Laboratory data

Experiment gives Mn2ZnP2H2O9 (P21/c, 64 atoms per cell, 296 K, diffraction) a volume of the unit cell of 690 Å³. Experiments find that LaOs4P12 (skutterudite, Im-3, 34 atoms per cell) has a volume of the unit cell of 530 Å³. Experiments find that As2Te3 (R-3m, hexagonal axes, 15 atoms per cell, 300 K, powder diffraction) has a volume of the unit cell of 418 Å³. Experiments find that CuHg2S2I (Cmc21, Z = 4) has a volume of the unit cell of 632 Å³. Experiment gives LiCdP (MgAgAs type, F-43m, Z = 4) a volume of the unit cell of 226 Å³. Experiment gives TiNiSn (half-Heusler, F-43m, Z = 4) a volume of the unit cell of 210 Å³. Experiments find that EuSi2 (I41/amd, Z = 4) has a volume of the unit cell of 253 Å³. Experiment gives CsSbClF3 (I-42m, 48 atoms per cell, diffraction) a volume of the unit cell of 1150 Å³.